Crystal	Space group	System	Theory	Remark	Result	measured
kononovite (FMgNaO4S)	-	neutral oxygen vacancy (V(O)) (site 1 of 2), calculated in a cell of 32 atoms	HSE	-	theoretical largest energy gap near the Fermi level 6.667 eV; theoretical E_LUMO − E_HOMO 6.667 eV	-
Cl2CuGaI2	#1	neutral copper vacancy (V(Cu)), calculated in a cell of 36 atoms	r2SCAN+rVV10	-	theoretical largest energy gap near the Fermi level 2.582 eV; theoretical E_LUMO − E_HOMO 0.000 eV	-
HgN2	#12	indium on the mercury site (In(Hg)), on 1 of 12 sublattice sites	HSE	-	theoretical largest energy gap near the Fermi level 0.527 eV; theoretical E_LUMO − E_HOMO 0.000 eV	-
CoHfO8Sr4	#65	-	HISS	-	theoretical largest energy gap near the Fermi level 3.461 eV; theoretical E_LUMO − E_HOMO 3.461 eV; highest spin moment of any atom 1.087 Bohr magnetons	-
triclinic CuWO4	P-1	Cr substituting for W, 1 in 4	GAM	not the ground state; doubtful: the moment doesn't fit the electron count, so bands are partly filled on this k-mesh	theoretical largest energy gap near the Fermi level 0.556 eV; theoretical E_LUMO − E_HOMO 0.000 eV	undoped CuWO4 (triclinic, wolframite-related, P-1): band gap = 2.3 eV (300 K, optical absorption)
sillimanite (Al2O5Si)	-	tellurium on the aluminum site (Te(Al)) (4-fold site), on 1 of 16 sublattice sites	HSE	-	theoretical largest energy gap near the Fermi level 2.614 eV; theoretical E_LUMO − E_HOMO 2.033 eV; cell spin magnetic moment 1 Bohr magnetons; highest spin moment of any atom 0.170 Bohr magnetons	undoped Al2O5Si (Pnma): band gap = 9.1 eV (single crystal, XPS valence edge plus core-level electron energy loss onset)
wurtz-stannite CdGeLi2O4	-	mercury on the cadmium site (Hg(Cd)), on 1 of 4 sublattice sites	DD-PBE0	-	theoretical largest energy gap near the Fermi level 4.519 eV; theoretical E_LUMO − E_HOMO 4.519 eV	-
RbKPdBr4	Pmmm	neutral K-on-Rb antisite, 28-atom cell	DD-r2SCANH	doubtful	theoretical largest energy gap near the Fermi level 4.289 eV	-
Al2AsInSb2	#44	-	GGA-PBEsol	-	theoretical largest energy gap near the Fermi level 0.710 eV; theoretical E_LUMO − E_HOMO 0.710 eV	-
Ca4OCl6	P63mc	-	rev-vdW-DF2	-	theoretical largest energy gap near the Fermi level 5.287 eV; theoretical E_LUMO − E_HOMO 5.287 eV	-
tetragonal AgInS2	-	titanium on the silver site (Ti(Ag)), on 1 of 8 sublattice sites	r²SCAN	doubtful: the moment doesn't fit the electron count, so bands are partly filled on this k-mesh	theoretical largest energy gap near the Fermi level 0.771 eV; theoretical E_LUMO − E_HOMO 0.000 eV	undoped AgInS2 (chalcopyrite, I-42d): band gap = 1.88 eV (300 K, direct)
In2GaAlP4	Pm	neutral P vacancy (site 3 of 8), 32-atom cell	r²SCAN	-	theoretical largest energy gap near the Fermi level 0.490 eV; theoretical E_LUMO − E_HOMO 0.000 eV	undoped Al0.25Ga0.25In0.5P (alloy, F-43m): band gap = 2.25 eV (disordered alloy, at direct-indirect crossover composition)
alpha-H2O4U	-	neutral oxygen self-interstitial (O(i)), calculated in a cell of 56 atoms	HSE	-	theoretical largest energy gap near the Fermi level 3.675 eV; theoretical E_LUMO − E_HOMO 3.675 eV	-
high-pressure clinoenstatite (MgO3Si)	#15	-	HSE12	-	theoretical largest energy gap near the Fermi level 7.208 eV; theoretical E_LUMO − E_HOMO 7.208 eV	MgO3Si (enstatite, Pbca): band gap = 8.8 eV (300 K, normal-incidence specular reflectance)
W3MoS3Se5	Pm	As substituting for Se (site 5 of 5), 1 in 20	r2SCAN+rVV10	-	theoretical largest energy gap near the Fermi level 0.913 eV; theoretical E_LUMO − E_HOMO 0.000 eV	-
cubic BaO3Zr	-	-	r2SCAN-L	-	theoretical largest energy gap near the Fermi level 3.388 eV; theoretical E_LUMO − E_HOMO 3.388 eV	band gap = 5.3 eV (cubic perovskite)
O8TiV3	#6	neutral oxygen vacancy (Vac(O)) (site 4 of 8), calculated in a cell of 24 atoms	HSE	-	theoretical largest energy gap near the Fermi level 1.392 eV; theoretical E_LUMO − E_HOMO 0.613 eV; cell spin magnetic moment 8 Bohr magnetons; highest spin moment of any atom 1.439 Bohr magnetons	-
2H-Te2W	#194	-	MN15	-	theoretical largest energy gap near the Fermi level 2.542 eV; theoretical E_LUMO − E_HOMO 2.542 eV	Te2W (6-layer polytype, Pmn21): band gap = 0.03 eV (film, doped, 2 layers, 10 K, ARPES)
ordered Cd0.25Zn0.75Se	#25	neutral antisite zinc on the cadmium sublattice (Zn(Cd)), calculated in a cell of 32 atoms	HSE	-	theoretical largest energy gap near the Fermi level 2.091 eV; theoretical E_LUMO − E_HOMO 2.091 eV	Cd0.25Zn0.75Se (alloy, F-43m): band gap = 2.46 eV (film, 15 K, photoluminescence)
NaBaAgSnSe4	I-4	Sr substituting for Na, 1 in 4	PBEsol+D3(BJ)	doubtful: the result may have an error that comes from the set-up or the analysis	theoretical largest energy gap near the Fermi level 0.685 eV	-
Ga5P2AsSb2	C2	neutral H interstitial, 30-atom cell	HSE	-	theoretical largest energy gap near the Fermi level 0.876 eV; theoretical E_LUMO − E_HOMO 0.000 eV	-
ordered Ge0.75Si0.25	#26	neutral antisite silicon on the germanium sublattice (Si(Ge)) (site 3 of 3), calculated in a cell of 32 atoms	r2SCAN0	-	theoretical largest energy gap near the Fermi level 1.453 eV; theoretical E_LUMO − E_HOMO 1.453 eV	-
AlInMgTe4	#82	titanium on the indium site (Ti(In)), on 1 of 5 sublattice sites	RS-DDH	-	theoretical largest energy gap near the Fermi level 2.040 eV; theoretical E_LUMO − E_HOMO 2.040 eV; cell spin magnetic moment 1 Bohr magnetons; highest spin moment of any atom 0.926 Bohr magnetons	-
MgBi2O6	P42/mnm	-	AM05	-	theoretical largest energy gap near the Fermi level 1.954 eV	optical gap = 1.61 eV (diffuse reflectance)